{"formula": "CaCd2 (C14, P63/mmc, Z = 4)", "source": "measured", "unit cell volume": "300.3 Å³, or 25.02 Å³ per atom"}
{"formula": "TlFeI3 (Pnma, Z = 4, diffraction)", "source": "measured", "unit cell volume": "675.5 Å³, or 33.77 Å³ per atom"}
{"formula": "IrSi3 (D0_18, P63/mmc, Z = 2)", "source": "measured", "unit cell volume": "108.6 Å³, or 13.58 Å³ per atom"}
{"formula": "Mg17Al12 (α-Mn type, I-43m, Z = 2, 300 K)", "source": "measured", "unit cell volume": "1171 Å³, or 20.19 Å³ per atom"}